[r²SCAN+U] ScCrF5 [#14]: average volume per atom = 15 Å^3/atom
[r²SCAN with HSE06 band edges] RbTmP4O12 [P21/c], Tm vacancy (remark: further charges may be stable): zero-phonon line for electron capture in charge state -2 = 3.71 eV, reorganisation energy λ for electron capture by a centre of charge -2 = 1.55 eV, mean phonon energy of the q → q − 1 electron-capture transition with q = -2 = 89 meV, classical electron capture barrier ΔEb (initial charge -2) = 0.75 eV, peak photon energy emitted if electron capture by the -2 charge state is radiative = 2.16 eV, PL band width W(300 K) for electron capture by the -2 state = 0.90 eV
[r²SCAN + SOC] SrGeF6 (strontium hexafluorogermanate) [#225], conduction electrons: S (600 K, doping 1e+18 cm⁻³) = -526 uV/K, S (600 K, doping 1e+19 cm⁻³) = -330 uV/K, S (600 K, doping 1e+20 cm⁻³) = -149 uV/K
[MACE-MPA-0 (machine-learned potential)] K2TlInBr4 [#10]: lowest optical-branch frequency at the BZ center (negative for an imaginary mode) = 22.03 cm-1
[r2SCAN meta-GGA] Sc6MoAs2 [P-62m]: average Sc Bader charge = 1.33 e, average Mo Bader charge = -3.80 e, average As Bader charge = -2.10 e
[r2SCAN meta-GGA] Mn3FeN3 [#194]: average QTAIM atomic volume of Mn = 10.8 Å3, average QTAIM atomic volume of Fe = 12.3 Å3, average QTAIM atomic volume of N = 12.1 Å3
[r2SCAN meta-GGA] SrRuIrSi2 [I-4m2]: C_abs/V of a small sphere in water (400–700 nm) = 17 μm²/μm³, C_abs/V of a small sphere in water (700–1350 nm) = 7.8 μm²/μm³
[r²SCAN+rVV10] BaWS4 [#14]: ΔE_hull = 51 meV per atom, atomisation energy per atom = 5.08 eV per atom, crystal density = 4.43 g/cc, DFT+SOC formation energy = -1.247 eV per atom
[r2SCAN meta-GGA] LaC2IO6 [C2/c], at 300 K: heat capacity at constant volume (Cv) = 1.80 MJ/(m³ K)
[r2SCAN meta-GGA] Sr5In3 [#140], (112) surface, terminated by Sr over 2 Sr: work function Φ = 2.7 eV
[r2SCAN meta-GGA] Pb3Si2B6O16 [#2]: B–O nearest-neighbor distance = 1.36 angstrom, Si–O nearest-neighbor distance = 1.62 angstrom, Pb–O nearest-neighbor distance = 2.50 angstrom
[DFT (PBEsol)] Cu3AuIn8 [#221] (remark: doubtful: differences from other cells or methods may come from unequal k-meshes, smearings or other settings): orientation-averaged linear thermal expansion coefficient αL(300 K) = 18.57 ×10⁻⁶ K⁻¹, Gruneisen gamma at room temperature = 2.047
[r²SCAN+U] Li5Cu3Ti3GeO12 [#2]: electronic dielectric constant = 5.00, lowest Γ-point optical vibrational wavenumber = 70 cm-1, highest zone-centre phonon wavenumber with the longitudinal-optical (LO) correction = 787 cm-1, birefringence in the static limit = 1.77, lowest polar phonon frequency = 109 cm-1
[r²SCAN+rVV10 with HSE06 band edges] Bi4Se3(0001)/rhombohedral MoS2(0001) interface (remark: this method failed a lab check: a barrier's change between two metals on one substrate): Schottky barrier Φn = 0.31 eV, Schottky barrier Φp = 1.10 eV
[r2SCAN meta-GGA] Ba2Hf3O8 [#12]: bulk modulus = 109 GPa
[r2SCAN meta-GGA] Ce2HfTiN5 [Cmc21]: Ce spin moment magnitude (with SOC) = 0.41 μB
[r2SCAN meta-GGA] Sr6Rh2Pd [P-31m]: average Sr Bader charge = 1.13 e, average Rh Bader charge = -2.30 e, average Pd Bader charge = -2.20 e
[r²SCAN+U+rVV10] Ag2VCl6 [#14]: calculated energy band gap = 0.4 eV
[r2SCAN meta-GGA] Be2B2O5 [#4]: ε_elec from r2SCAN = 2.92
[r2SCAN meta-GGA] BaPuN2 [#194]: Vzz at the Ba nucleus = -28.6 ×10²¹ V/m², asymmetry parameter of the electric field gradient at Ba = 0.00, magnitude of the Ba quadrupole coupling constant = 163 MHz, highest nuclear quadrupole resonance frequency of barium = 81.7 MHz, Vzz at the N nucleus = 1.34 ×10²¹ V/m², asymmetry parameter of the electric field gradient at N = 0.00
[PBEsol+DMFT at 600 K] MnO3 (manganese(VI) oxide) [#40], double counting: following, bands: pbesol, kelvin: 600: share of the density of states projected onto magnetic ions at the poorer gap edge in dynamical mean-field theory (0 if there is no gap or a wide band sets it) = 0.00 %
[HSE06 + SOC] ordered BaTe0.5Se0.25S0.25 [#10], positive charge carriers (holes): largest ratio of power factor to scattering time at room temperature with a thermopower of at least 100 μV/K in magnitude = 3.2 ×10¹⁰ W/(m K² s), largest ratio of power factor to scattering time at 600 K with a thermopower of at least 100 μV/K in magnitude = 15 ×10¹⁰ W/(m K² s)
[r2SCAN meta-GGA] CuAu2TaTe4 [P-42c]: crystal density = 8.12 g/cc, signed distance to the hull of all other phases (positive above) = -4 meV per atom, atomisation energy per atom = 3.76 eV per atom
[DD-RSH-CAM] Si2Se3S [Cm], S vacancy: acceptor ionization energy (0/−) = 3.33 eV, (0/−) acceptor level below the conduction band = 0.33 eV
[HSE06 hybrid DFT] S (sulphur) [#19]: calculated energy band gap = 2.5 eV; vs experiment: S (orthorhombic, Fddd): band gap 2.6 eV
[r2SCAN meta-GGA] K3Y3Sb4 [I-43d]: magnetic moment = 0.0 Bohr magnetons per atom
[r2SCAN meta-GGA] Sc4AsPS2 [#10]: L* value = 59, a* = -2, colour coordinate b* = -7, metric chroma C*ab = 7
[r²SCAN+SOC] Ir2Pb [#62]: average volume per atom = 17 Å^3/atom
[HSE06 hybrid DFT] MgHfO3 [R3c]: calculated minimum vertical gap between the valence and conduction bands = 6.94 eV
[HSE06 hybrid DFT] B4P3As [#121]: average volume per atom = 12 Å^3/atom
[r²SCAN+U] MnCrAsO6 [P42nm]: B0 = 242 GPa
[r2SCAN meta-GGA] CaCuAs2O7 [P21/c]: average volume per atom = 13 Å^3/atom; vs experiment: volume 12.97 Å³/atom (diffraction)